DFT results

MoWSr2O6 in P21/c
functional: hybrid DFT (HSE06)
computed min. direct gap: 1.16 eV

Rb2CaSnO4 in I-4
functional: hybrid DFT (HSE06)
computed min. direct gap: 4.32 eV
computed Eg (with SOC): 4.31 eV
computed minimum direct band gap with spin-orbit coupling: 4.31 eV

Cs2TeBr2F4 in P-1
functional: hybrid DFT (HSE06)
computed min. direct gap: 4.04 eV
computed Eg (with SOC): 3.88 eV

germania (GeO2) in C2/m
functional: hybrid DFT (HSE06)
computed min. direct gap: 4.14 eV
ρ_calc: 6.07 g/cc
decomposition energy (negative if stable): 25 meV atom⁻¹
measured: GeO2 (amorphous): density = 3.64 g/cm³; GeO2 (rutile, P42/mnm): band gap = 4.6 eV (single crystal, spectroscopic ellipsometry)

NpSrO4 in C2/m
functional: hybrid DFT (HSE06)
computed min. direct gap: 2.81 eV

AlGaGe2Si4Te2 in R3m
functional: r2SCANh
computed min. direct gap: 1.62 eV
ρ_calc: 4.05 g/cc
decomposition energy (negative if stable): 29 meV atom⁻¹

Na5CuO2Te in P4/mmm
functional: hybrid DFT (HSE06)
computed min. direct gap: 2.88 eV
computed Eg (with SOC): 2.47 eV
computed minimum direct band gap with spin-orbit coupling: 2.63 eV

Cs2Rb2TeSe in P4mm
functional: hybrid DFT (HSE06)
computed min. direct gap: 2.66 eV
computed Eg (with SOC): 2.51 eV
computed minimum direct band gap with spin-orbit coupling: 2.51 eV

sodium lutetium sulfide (NaLuS2) in R-3m
functional: hybrid DFT (HSE06)
computed min. direct gap: 4.38 eV

TcNa4N3 in Cc
functional: hybrid DFT (HSE06)
computed min. direct gap: 3.00 eV
computed Eg (with SOC): 2.90 eV

SrCu(OH)4·H2O in P2/c
functional: DFT (r2SCAN)
computed min. direct gap: 1.93 eV

MgSb4Te7 in P-3m1
functional: hybrid DFT (HSE06)
computed min. direct gap: 0.42 eV
computed Eg (with SOC): 0.07 eV